Calculated properties

According to r²SCAN+rVV10, CsInBrCl (space group R3m) has a formation energy of -1.45 eV/atom.
According to PET-OMat-S (machine-learned potential), Ir6Zn3ZrAl2 (space group Immm) has a shear modulus (Hill average) of 98.12 GPa, a Young's modulus (Hill average) of 254.4 GPa, a highest zone-centre vibration of the computed cell of 312.0 cm⁻¹, an energy of mixing from Ir2ZnAl and Ir2ZnZr in the Fm-3m structure of -11.59 meV/atom, a Poisson's ratio (Hill average) of 0.296 and a longitudinal speed of sound in a polycrystal of 4.882 km/s.
According to DFT (r2SCAN), V12ZnSn3 (space group Pmmm) has a mean Bader charge (V) of 0.40 e, a mean Bader charge (Zn) of -1.00 e and a mean Bader charge (Sn) of -1.28 e.
At the r²SCAN0 level, NaSi3BO8 (space group P-1) shows a bulk modulus of 78 GPa. When it is measured, the bulk modulus is 69.8 GPa (triclinic feldspar, B ordered in T1o, single crystal, 300 K, high-pressure single-crystal X-ray diffraction).